First-principles data

Compound & Space group & Method & Thermal expansion at 300 K (a) [ppm/K] & Thermal expansion at 300 K (b) [ppm/K] & Thermal expansion at 300 K (c) [ppm/K] & experiment \\
\hline
orthorhombic barium yttrium oxide & No. 62 & r2SCAN meta-GGA & 11.9 & 8.4 & 8.4 & linear thermal expansion coefficient 10.8 10⁻⁶/K (polycrystal, 88% dense, 300 to 1000 K, dilatometry), linear thermal expansion coefficient 10.8 10⁻⁶/K (298 to 1273 K) \\
hexagonal cadmium telluride & - & r²SCAN+rVV10 & 4.7 & 4.7 & 4.3 & CdTe (zincblende, F-43m): linear thermal expansion coefficient 4.9 10⁻⁶/K (average) \\
chalcopyrite magnesium silicon phosphide & No. 122 & r2SCAN meta-GGA & 8.4 & 8.4 & -5.4 & - \\
trigonal Bi₂SrO₆ & No. 162 & r2SCAN meta-GGA & 5.0 & 5.0 & 11.3 & - \\
hexagonal boron nitride & - & r²SCAN+rVV10 & -2.5 & -2.5 & 33.0 & linear thermal expansion coefficient -2.8 10⁻⁶/K (hexagonal, graphite-like, in the basal plane, 293 K), linear thermal expansion coefficient 40 10⁻⁶/K (hexagonal, along c) \\
Cu2HgSnTe4 & I-42m & r²SCAN+rVV10 & 10.6 & 10.6 & 7.0 & - \\
h-yttrium indium oxide & - & r2SCAN meta-GGA & 7.2 & 7.2 & 5.8 & - \\